Calculations on SrMn2(P2O7)2 (P-1) with r²SCAN+U yield an average frequency weighted by the Sr partial VDOS of 118 1/cm, an average frequency weighted by the Mn partial VDOS of 286 1/cm, an average frequency weighted by the P partial VDOS of 639 1/cm and an average frequency weighted by the O partial VDOS of 519 1/cm. With PBEsol, we obtain for FeIr3 (Pm-3m, cubic) (-0.8% uniaxial deformation along [001]) a uniaxial tensile stress (negative in compression) of -3.051 GPa. Calculations on La3Rh4Sn4 (Immm, orthorhombic) with r²SCAN yield an electronic DOS at the Fermi energy of 0.42 per eV per atom. With HSE06 + spin-orbit coupling, we obtain for holes in YWN3 (P21/m) a S (300 K, doping 1e+18 cm⁻³) of 598 μV/K, a S (300 K, doping 1e+19 cm⁻³) of 402 μV/K, a S (300 K, doping 1e+20 cm⁻³) of 226 μV/K and a S (300 K, doping 1e+21 cm⁻³) of 90 μV/K. Calculations on cubic hafnium(IV) nitride (I-43d, cubic) with r²SCAN yield an absolute value of the nuclear quadrupole coupling constant of nitrogen of 0.464 MHz and a highest N NQR frequency of 0.348 MHz. Calculations on SrMgAg4 (F-43m, cubic) with r²SCAN yield an elastic tensor component C11 of 81.7 GPa, an elastic tensor component C12 of 52.7 GPa and an elastic tensor component C44 of 20.2 GPa. Calculations on LaRhH6 (R-3m, rhombohedral) with LDA yield a C13 of 43.72 GPa, a C33 of 114.1 GPa, a C44 of 47.51 GPa, an isotropic Poisson ratio (VRH) of 0.230, a polycrystalline longitudinal sound velocity of 4.908 km/s and an isotropic aggregate V_S of 2.906 km/s. With r²SCAN, we obtain for HfZrSn (P4/nmm, tetragonal) a heat of formation of -0.45 eV per atom. Calculations on montroydite (mercuric oxide) with r²SCAN yield a heat of formation of -0.40 eV per atom. As measured, HgO (Pnma) has a formation enthalpy of -21.7 kcal/mol, or -0.471 eV/atom (montroydite, red form). Calculations on the Bi_Ba defect in BaBi2B4O10 (P2_1/c, monoclinic) with HSE06 (remark: further charges may be stable) yield a (+/0) charge transition level above the VBM of 3.25 eV and a (+/0) charge transition level below the CBM of 1.45 eV. With r²SCAN, we obtain for a (001) slab of YGa6 (P4/nbm, tetragonal) (terminated by a half layer of Y over Ga) a WF of 3.31 eV. With r²SCAN, we obtain for ScIn3S6 (P21/m) an incompressibility of 70 GPa. Calculations on C7H13NO8 (P2_1, monoclinic) with r²SCAN+rVV10 yield an electron effective mass for density of states calculations of 10 m_0, an effective DOS N_c (T = 300 K) of 8e+20 cm⁻³, an energy offset of the second conduction band from the first of 0.00 eV, a hole effective mass of 6.6 m_0, a density of states effective mass of holes of 5.6 m_0 and a N_V (300 K) of 3.3e+20 cm⁻³. With r²SCAN and r²SCAN+rVV10, we obtain for Cd4Te3Se (P-43m, cubic) a highest LO frequency of the IR-active modes of 182 1/cm. With r²SCAN+rVV10, we obtain for Pu(IO3)4 (P42/n) a Pu 6d PDOS per atom integrated over occupied states of 1.3, a centre of gravity of the occupied Pu 6d states with respect to the top of the valence band of -4.45 eV, a Pu 5f PDOS per atom integrated over occupied states of 4.7, a centre of gravity of the occupied Pu 5f states with respect to the top of the valence band of -0.97 eV, an I 5p PDOS per atom integrated over occupied states of 2.2 and a centre of gravity of the occupied I 5p states with respect to the top of the valence band of -5.55 eV. Calculations on an YOBr/MoS2 heterobilayer with r²SCAN+rVV10 with HSE06 band edges (remark: this method failed a lab check: barrier for holes) yield a VBM of MoS2 relative to YOBr of 1.79 eV. With HSE06, we obtain for Ag2ScAlO4 (P2/m, monoclinic) ((1,1) superlattice) a heat of formation of -2.17 eV per atom. With r²SCAN+rVV10, we obtain for Ca2Co (C2/m) an EFG V_zz (Co) of -2.27 ×10²¹ V/m², an electric field gradient asymmetry η at the cobalt nucleus of 0.31, an absolute value of the nuclear quadrupole coupling constant of cobalt of 23.0 MHz and a highest Co NQR frequency of 4.88 MHz. With r²SCAN, we obtain for HfGeO4 (hafnium germanate) (I4_1/amd, tetragonal) a pressure derivative of the band gap of 33.3 meV/GPa, a calculated volume deformation potential of the band gap a_V of -7.30 eV, a calculated derivative of the smallest direct gap with respect to ln V of -7.30 eV and a B of 219 GPa. As measured, HfGeO4 (I41/a) has a bulk modulus of 242 GPa (high-pressure angle-dispersive powder X-ray diffraction). Calculations on AgCd2GaTe4 (I-42m, tetragonal) (temperature: 300) with derived from AMSET without the carriers' screening of phonons (r²SCAN's bands fitted to HSE06's, with spin-orbit coupling), and from the phonons' Boltzmann equation (r²SCAN+rVV10) yield a peak n-type ZT at 300 K with the calculated lattice thermal conductivity of 0.06. With r²SCAN+rVV10, we obtain for La4SnPS2 (P2/m, monoclinic) a colour parameter L* of 61, an a* value of 3, a CIE b* of -3 and a chroma C* of 4. Calculations on PtSBr2 (P-1, triclinic) with r²SCAN+rVV10 shifted to the HSE06 gap yield a 589 nm refractive index along an indicatrix axis inclined at 28° to a of 2.51, a n (λ = 589 nm, E at 8° to b) of 2.90 and a refractive index (589 nm, 39° from c) of 3.33. With rVV10, we obtain for Ge3S3Se2Te (P3m1, trigonal) a near-Fermi-level density of states (DOS, window half-width ≈ 0.2 eV) of 0.354 states/eV per atom. Calculations on Nb5Ge3C (P6_3/mcm, hexagonal) with r²SCAN yield an average interband ε₂ between 800 and 2500 nm of 45. Calculations on Be2TeSe (I-42d) with HSE06+D3 yield a heat of formation of -0.67 eV per atom. With r²SCAN+rVV10, we obtain for a (001) slab of Sr6Bi2AsP (P2_1/c, monoclinic) (terminated by a half layer of Sr2Bi2 over 2 Sr) a surface energy per unit area of 0.97 J m⁻². With r²SCAN+rVV10, we obtain for the Fm-3m Pb (110)/R-3 CaPtF6 (11-20) interface, lattice match 2 (remark: this method failed a lab check: work of separation) a work of separation of 1.16 J m⁻². With r²SCAN, we obtain for Zr3Bi2Te (Cmcm, orthorhombic) a Drude plasma frequency of 1.92 eV, a root-mean-square Fermi velocity of 4.71 ×10⁵ m/s, a resistivity–mean free path product (ρλ) of 65.8 ×10⁻¹⁶ Ω m², a minimum unscreened plasma frequency of 1.48 eV, a Drude plasma energy (maximum over directions) of 2.40 eV and a ρλ product along the best axis of 44.6 ×10⁻¹⁶ Ω m². Calculations on the neutral V_As defect (site 1 of 5) in Ga4Al2As5Sb (P1, triclinic) (24 atoms per supercell, pure elements as reference) with PBEsol yield a formation energy E_f of 2.62 eV. Calculations on the (11-20) surface of Ga3Al2N3P2 (R3m) (5.1 Å film) with r²SCAN+SOC (remark: doubtful: it includes the strain energy of another functional's geometry) yield a surface energy per unit area of 0.94 J m⁻². With PBEsol, we obtain for HfZrTi2O8 (Cm, monoclinic) ((001) in-plane biaxial strain of -2.4%) a hole conductivity effective mass (directional harmonic mean) of 1.782 m_0, a strain energy of 9.554 meV per atom and a mean in-plane stress (negative in compression) of -4.123 GPa. Calculations on Al on Si's site in open-framework Si (Si24) (Cmcm) (site 8f at 0 0.43 0.16) with HSE06 yield a (0/-) charge transition level above the VBM of 0.03 eV and a (0/-) charge transition level below the CBM of 1.00 eV. Measurements on Si (Fd-3m) find a defect level above the valence band of 0.068 eV (for Al, acceptor, substitutional) and a defect level above the valence band of 68.5 meV (single crystal, for Al, acceptor).